Simulation summary

r2SCAN meta-GGA predicts that a neutral hydrogen-site vacancy (site 7 of 11) in Sc₄H₁₁F (Cm) (supercell of 32 atoms) (remark: doubtful: a label or description may not fit the structure that was computed) has a calculated largest eigenvalue gap in the neighborhood of the Fermi level of 0.419 eV. DFT-LDA gives Hg substituting for Zn (site 1 of 2) in MgCd4Zn2Te7 (Imm2) (1 in 4) a calculated largest eigenvalue gap in the neighborhood of the Fermi level of 0.640 eV and a calculated HOMO-LUMO energy gap ΔE_HL of 0.640 eV. B3PW91 predicts that Sb substituting for V in tetragonal scheelite BiVO4 (I41/a) (1 in 4) has a calculated largest eigenvalue gap in the neighborhood of the Fermi level of 3.696 eV and a calculated HOMO-LUMO energy gap ΔE_HL of 3.696 eV. HSE12 predicts that S substituting for Se in AgAl3As2Se2 (P-4m2) (1 in 8) has a calculated largest eigenvalue gap in the neighborhood of the Fermi level of 2.391 eV and a calculated HOMO-LUMO energy gap ΔE_HL of 2.391 eV. HSE06 hybrid DFT predicts that silicon replacing bismuth in Ba₂LuBiO₆ (C2/m) (substitution level 1/4) has a calculated largest eigenvalue gap in the neighborhood of the Fermi level of 2.439 eV, a calculated HOMO-LUMO energy gap ΔE_HL of 0.792 eV, a M_tot per cell of 1 Bohr magnetons and a largest on-site spin moment of 0.238 Bohr magnetons. HSEsol gives Mg2SnSiN4 (I-42m) a calculated largest eigenvalue gap in the neighborhood of the Fermi level of 2.620 eV and a calculated HOMO-LUMO energy gap ΔE_HL of 2.620 eV. mBJ gives beryllium replacing magnesium (6-fold site) in Mg₂ZnAs₂ (P3m1) (substitution level 1/12) a calculated largest eigenvalue gap in the neighborhood of the Fermi level of 1.168 eV and a calculated HOMO-LUMO energy gap ΔE_HL of 1.168 eV. HSE06 hybrid DFT predicts that InGeO₃ (P3̄1m) has a calculated largest eigenvalue gap in the neighborhood of the Fermi level of 2.731 eV and a calculated HOMO-LUMO energy gap ΔE_HL of 2.731 eV. r2SCAN meta-GGA gives TiSn₃S₄Se₄ (C2) a calculated largest eigenvalue gap in the neighborhood of the Fermi level of 0.422 eV and a calculated HOMO-LUMO energy gap ΔE_HL of 0.422 eV. HSE06 hybrid DFT gives calcium replacing lanthanum in fergusonite LaNbO₄ (substitution level 1/4) a calculated largest eigenvalue gap in the neighborhood of the Fermi level of 4.730 eV, a calculated HOMO-LUMO energy gap ΔE_HL of 0.189 eV, a M_tot per cell of 1 Bohr magnetons and a largest on-site spin moment of 0.239 Bohr magnetons. In the lab, LaNbO4 (C2/c) shows an optical gap of 4.35 eV (from a fit that allows for excitons, at an unstated temperature, by diffuse reflectance, on a powder). r2SCAN+D4 gives a neutral gallium-site vacancy (site 6 of 6) in Ga₆Al₂NP₇ (Pm) (supercell of 32 atoms) a calculated largest eigenvalue gap in the neighborhood of the Fermi level of 1.027 eV and a calculated HOMO-LUMO energy gap ΔE_HL of 0.000 eV. r2SCAN meta-GGA predicts that nitrogen replacing phosphorus in ordered AlP₀.₂₅As₀.₇₅ (Amm2) (substitution level 1/4) has a calculated largest eigenvalue gap in the neighborhood of the Fermi level of 1.309 eV and a calculated HOMO-LUMO energy gap ΔE_HL of 1.309 eV. PBE0@PBE predicts that a neutral arsenic-on-gallium antisite in Ga₂AlAs₃ (I4̄m2) (supercell of 30 atoms) has a calculated largest eigenvalue gap in the neighborhood of the Fermi level of 1.438 eV and a calculated HOMO-LUMO energy gap ΔE_HL of 1.438 eV. HISS predicts that Be substituting for Mg in geikielite (MgTiO3) (R-3) (1 in 8) has a calculated largest eigenvalue gap in the neighborhood of the Fermi level of 6.018 eV and a calculated HOMO-LUMO energy gap ΔE_HL of 6.018 eV. Experiment gives undoped MgTiO3 (R-3) a band gap of 3.7 eV (298 K). HSE06+SOC predicts that vanadium replacing tungsten (next to 5 S and 1 Te) in a sheet of ordered WS₁.₅Te₀.₅ (substitution level 1/12) has a calculated largest eigenvalue gap in the neighborhood of the Fermi level of 0.985 eV, a calculated HOMO-LUMO energy gap ΔE_HL of 0.431 eV, a M_tot per cell of 1.012 Bohr magnetons, a largest on-site spin moment of 1.048 Bohr magnetons and a highest atom-resolved orbital moment m_L in absolute value of 0.262 Bohr magnetons. r2SCAN+D4 gives a neutral gallium self-interstitial in GaAl₅As₄Sb₂ (P2) (supercell of 24 atoms) a calculated largest eigenvalue gap in the neighborhood of the Fermi level of 0.450 eV and a calculated HOMO-LUMO energy gap ΔE_HL of 0.000 eV. HSE06 hybrid DFT gives Ge4SeTe3 (Cm) a calculated largest eigenvalue gap in the neighborhood of the Fermi level of 0.746 eV and a calculated HOMO-LUMO energy gap ΔE_HL of 0.746 eV.